DFT results

Formula  Symmetry  Case  Functional  Remark  Result  experimental value
Ca2Rh4PdAs3  P-4m2  -  r2SCAN  -  electrons per atom (filled shells, Rh 4d) 8.4; band centre from the Fermi level (filled shells, Rh 4d) -2.84 eV; electrons per atom (filled shells, Pd 4d) 9.3; band centre from the Fermi level (filled shells, Pd 4d) -3.16 eV; electrons per atom (filled shells, As 4s) 1.6; band centre from the Fermi level (filled shells, As 4s) -12.15 eV  -
Li3AuTl2  P3m1, no. 156  -  G₀W₀@r2SCAN  -  lifetime of electrons at 2 eV by G0W0 7.1 fs; inelastic mean free path of electrons at 2 eV by G0W0 6.2 nm; inelastic mean free path of electrons at 5 eV by G0W0 1.5 nm; lifetime of holes at 2 eV by G0W0 5.2 fs; inelastic mean free path of holes at 2 eV by G0W0 3.22 nm  -
LaMg4Pd2  Cmmm, no. 65  -  r2SCAN  -  interband ε2 (3 eV) 8.3; interband ε2 (5 eV) 3.5  -
Pt14CuGe  Cmmm, no. 65  -  r2SCAN  -  mean Bader basin volume (Pt) 15.8 Å³; mean Bader basin volume (Cu) 10.1 Å³; mean Bader basin volume (Ge) 11.8 Å³  -
K2Cd2PoO6  C2/m, no. 12  -  r2SCAN shifted to the HSE06 gap  -  calculated onset above band gap 0.63 eV; onset of direct absorption at 10 per μm 3.76 eV; direct absorption at 589 nm 0.00 per μm; efficiency of an ideal solar cell 0.5 μm thick by direct absorption 4.5 %  -
V3W5  P4/mmm, no. 123  -  r2SCAN  -  volume 14.8 Å³/atom  -
Ta4W3Mo4  C2/m  -  SG4  doubtful: it includes the strain energy of another functional's geometry  energy of formation -0.09 eV/atom  -
Mg8AgAl2  Immm  -  r2SCAN  -  states at the Fermi level 0.32 per eV per atom  -
orthorhombic SiSe2  Ibam, no. 72  F_{Se} defect  HSE06  -  transition level above valence band (+1/0) 1.29 eV; transition level below conduction band (+1/0) 1.41 eV; transition level above valence band (0/-1) 1.88 eV; transition level below conduction band (0/-1) 0.82 eV  -
sapphire (Al2O3)  -  Cl_{O}–H_{i} pair  PBE0  -  transition level above valence band (+2/0) 5.59 eV  -
LaLuO3  P3m1  +0.8% biaxial strain in the (11-20) plane  HSE06@PBE  -  calculated band gap 5.91 eV  unstrained LaLuO3 (perovskite, Pnma): optical gap 5.6 eV
PtNi5  Cmmm, no. 65  on the lattice of CoNi5  r2SCAN  -  lowest optical phonon at the zone centre (negative if imaginary) 160.8 cm⁻¹  -
RhPtZnGa  Pmmm  -  r2SCAN  metallic, and in good metals electrons carry most of the heat  electronic thermal conductivity by Wiedemann Franz at 300 K 86 W/(m K); bulk over shear modulus 2.68; longitudinal sound speed 4.84 km/s; transverse sound speed 2.41 km/s; mean sound speed 2.71 km/s; Debye temperature 336 K; minimum lattice thermal conductivity 0.93 W/(m K)  -
TiS3  P21/m, no. 11  -  r2SCAN+rVV10  -  mean Bader charge (Ti) 1.79 e; mean Bader charge (S) -0.60 e  -
gallium nitride (11-20) (P63mc)/Ge2ON2(110) (Cmc21)  -  -  r2SCAN+rVV10  -  work of separation 2.89 J/m²; shortest distance across 1.85 Å; interface dipole -0.239 eV  -
Ni4Hg2Ga3  I4/mmm, no. 139  -  r2SCAN  -  net moment 0.00 μB/atom  -
CsBiO2  C2/c, no. 15  hole transport  r2SCAN+SOC  -  Seebeck coefficient at 300 K (doping 1e+18 per cm³) 697 μV/K; Seebeck coefficient at 300 K (doping 1e+19 per cm³) 499 μV/K; Seebeck coefficient at 300 K (doping 1e+20 per cm³) 303 μV/K; Seebeck coefficient at 300 K (doping 1e+21 per cm³) 125 μV/K  -
Sc7TiP8  Fm-3m, no. 225  -  r2SCAN  -  net moment 0.00 μB/atom  -
Pt2CuZn8  Immm, no. 71  -  r2SCAN  -  elastic constant (C44) 44.9 GPa; elastic constant (C55) 76.5 GPa; elastic constant (C66) 12.5 GPa  -
ZnV2O6  C2  -  PBEsol+DMFT  -  largest lasting moment of a d shell in the paramagnet 0.060 μB; largest instantaneous moment of a d shell 1.468 μB  -
Ba4BiAsO  I4mm, no. 107  at 300 K  r2SCAN+rVV10  -  lattice thermal conductivity 0.80 W/(m K); isotopically pure lattice thermal conductivity 0.80 W/(m K); lattice thermal conductivity in 100 nm grains 0.65 W/(m K); lattice thermal diffusivity 0.70 mm²/s; isochoric heat capacity 1.14 MJ/(m³ K); heat capacity weighted anharmonic linewidth percent of frequency 5.7  -
Sc2CuAl9  P4/mmm  -  r2SCAN  -  unscreened plasma energy of free electrons 4.76 eV; least unscreened plasma energy over polarisations 3.66 eV; lowest plasmon 15.63 eV; plasmonic quality −ε1/ε2 at 633 nm 0.34; sunlight absorbed by an opaque piece 32 %; daylight through a 10 nm film 12 %  -
junction between In0.125Al0.875As0.4375Sb0.5625 and AlAs1−xSbx (x = 0.5625) (substrate: InP(001))  -  -  HSE06+SOC  -  electron barrier from the first layer into the second -0.023 eV; hole barrier from the first layer into the second 0.100 eV; calculated first layer's gap 1.403 eV; calculated second layer's gap 1.480 eV  -
Sn2WO5  P21/c, no. 14  -  r2SCAN  -  energy of formation -1.86 eV/atom  -
LaNi2AsN  Cmcm, no. 63  -  r2SCAN  -  volume 14.6 Å³/atom  -
Cmcm ZrSi(010) on P-3m1 CaCd2P2(0001)  -  -  r2SCAN+rVV10 with HSE06 band edges  this method failed a lab check: a barrier's change between two metals on one substrate  electron barrier 0.997 eV; hole barrier 0.622 eV  -
Cs2HgCl4  P21212  -  DD-r2SCANH with spin-orbit coupling  -  excess of the least direct gap over the band gap by DD-r2SCANH 0.24 eV  -
Ge2As2O7  P-1, no. 2  -  r2SCAN  -  volume 15.9 Å³/atom  -
Fm-3m CdF2(111) on P21/c XeF4(100)  -  -  r2SCAN+rVV10  -  work of separation 0.261 J/m²; shortest distance across 2.40 Å; interface dipole 0.424 eV  -
angelellite (Fe4O3(AsO4)2)  P-1, no. 2  -  the RPA on the spins' coupling (on r2SCAN+U's orbitals)  -  lead of parallel spins by the RPA -146 meV per magnetic atom  -
BaCaSiO4  Pnma  -  PBEsol ΔSCF, scaled to measurement  in a strongly distorted host  estimated energy of Ce³⁺'s lowest 4f-5d absorption 3.35 eV  -
Ba2ScO3  Immm  -  HSE06  without LO-TO splitting  top optical phonon 464 cm-1  -